We ran r²SCAN+rVV10 on Zr2Te3 (C2/c) and found that its absorption cross section per unit volume of a small sphere in water from 400 to 700 nm is 16 μm²/μm³ and its absorption cross section per unit volume of a small sphere in water from 700 to 1350 nm is 11 μm²/μm³. When Mg$_{7}$NiSi$_{4}$O$_{16}$ (P$\bar{1}$) (absolute temperature 600 K) is calculated with r²SCAN+U, the κ$_{L}$ along a is 6.4 W m-1 K-1, the phonon thermal conductivity along b is 5.4 W m-1 K-1 and the phonon thermal conductivity parallel to c is 3.0 W m-1 K-1. When wurtz-kesterite Li$_{2}$CoSnS$_{4}$ is calculated with r²SCAN, the elastic constant C$_{44}$ is 20.5 GPa, the elastic constant C$_{55}$ is 18.6 GPa, the elastic constant C$_{66}$ is 15.2 GPa, the elastic constant C$_{15}$ is 0.5 GPa, the elastic constant C$_{25}$ is -0.1 GPa and the elastic constant C$_{35}$ is -0.7 GPa. We ran HSE06 on Na$_{2}$GaRhSe$_{4}$ (P2/m) and found that its enthalpy of formation is -0.9 eV per atom. We ran r²SCAN on MgIr$_{2}$In$_{4}$ (R$\bar{3}$m) and found that its NN Mg–Ir separation is 2.61 Å and its NN Ir–In separation is 2.71 Å. When Hf$_{4}$Ir$_{2}$In$_{5}$ (P2/m) is calculated with r²SCAN, the absorption cross section per unit volume of a small sphere in water from 400 to 700 nm is 14 μm²/μm³ and the absorption cross section per unit volume of a small sphere in water from 700 to 1350 nm is 4.4 μm²/μm³. When BaCa2Bi2 (P-3m1) is calculated with r²SCAN and r²SCAN+rVV10, the wavenumber of the highest-lying longitudinal polar phonon is 180 cm⁻¹. We ran r²SCAN on Cd$_{2}$SSe (I4$_{1}$/amd) ((001) in-plane biaxial strain of -1.5%) and found that its strain energy is 4.443 meV/atom and its average in-plane stress (tensile positive) is -2.276 GPa. We ran HSE06 on Li$_{2}$MgGeO$_{4}$ (Pmn2$_{1}$) and found that its calculated band-gap energy is 5.8 eV. When it is measured, the band gap is 5.47 eV (orthorhombic Pmn2_1, powder, 300 K, diffuse reflectance spectroscopy). We ran HSE06 on Ti$_{2}$GeSi$_{3}$ (C2) and found that its electronic DOS in a window of about ±0.2 eV centered on the Fermi energy is 0.289 states/eV per atom. We ran PBEsol+DMFT on Ti$_{3}$S (Cmcm) and found that its largest screened d-shell local moment in the paramagnetic phase is 0.178 μ_B, its largest instantaneous d-shell moment m$_{inst}$ is 1.651 μ_B and its ratio of the quasiparticle effective mass to the band mass is 1.207. We ran r²SCAN on Ca$_{4}$PdGe$_{3}$ (Pmm2) and found that its mean Bader basin volume V$_{Bader}$ of Ca is 15.4 Å³, its mean Bader basin volume V$_{Bader}$ of Pd is 34.5 Å³ and its mean Bader basin volume V$_{Bader}$ of Ge is 34.2 Å³. When a sheet of ZrSn$_{4}$S$_{10}$ (C2/m) (thickness of 2 layers) is calculated with r²SCAN+D3(BJ)-ATM, the energy of cleavage is 0.2 J/m^2. We ran r²SCAN+rVV10 on NH3 (P213) and found that its theoretical density is 0.97 g/cc, its signed distance to the hull of all other phases (positive above) is -322 meV/atom and its cohesive energy is 3.32 eV per atom. In the lab, it shows a density of 0.836 g/cm³ (solid, 88.1 K). When Be27PoS26 (R3m) is calculated with G0W0 with spin-orbit coupling, the calculated band-gap energy is 3.3 eV. We ran N12 on CuGa$_{2}$AsS$_{2}$ (I$\bar{4}$m2) and found that its lowest zone-center optical phonon frequency (negative if imaginary) is 75.03 cm⁻¹. When Ti4MnPd (P4/mmm) is calculated with r²SCAN, the plasma frequency is 3.66 eV, the √⟨v_F²⟩ is 2.71 ×10⁵ m/s, the product of resistivity and mean free path is 10.4 ×10⁻¹⁶ Ω m², the minimum plasma frequency is 1.84 eV, the ħω_p (max) is 4.29 eV and the ρλ product along the best axis is 7.67 ×10⁻¹⁶ Ω m². We ran HSE06 on Ru$_{3}$Co$_{3}$Ni$_{2}$Al$_{4}$(100) surface (P2/m) (18.2 Å thick layer) and found that its net magnetic moment μ is 0.5 μB per atom. We ran r²SCAN+rVV10 on LaAuBi (R-3m) and found that its ε′(633 nm) is 4.3 and its absorptive part ε$_{2}$ of the complex permittivity for 633 nm light is 12. When TiMnSn$_{4}$ (P6$_{2}$22) (double counting: fixed, bands: r2scan, kelvin: 600) is calculated with r²SCAN+DMFT at 600 K with a fixed double counting, paramagnetic, the charge gap of the paramagnetic DMFT solution is 0.0 eV and the instantaneous local moment from dynamical mean-field theory is 3.16 μ_B. When CeAcVN$_{4}$ (Cmcm) is calculated with r²SCAN, the V$_{zz}$ at the Ac nucleus is -12.6 ×10²¹ V/m², the actinium electric field gradient (EFG) asymmetry parameter is 0.87, the V$_{zz}$ at the V nucleus is 6.22 ×10²¹ V/m², the vanadium electric field gradient (EFG) asymmetry parameter is 0.11, the abs(C$_{Q}$) for V is 7.82 MHz and the maximum vanadium nuclear quadrupole resonance (NQR) frequency is 1.67 MHz. We ran r²SCAN with HSE06 band edges on zirconia with a largely disordered AlZr metal gate, with 7 interfacial O atoms per nm² (remark: a learned potential made the glass; doubtful) and found that its Schottky barrier height for holes is 4.322 eV. We ran r²SCAN on La$_{2}$Zn$_{3}$Ge (Fmmm) and found that its net magnetic moment μ is 0.1 μB per atom. When MgCuO2 (Cmme) (under uniaxial strain of +3% in the [010] direction) is calculated with r²SCAN, the lowest zone-center optical phonon frequency (negative if imaginary) is 55.42 cm⁻¹.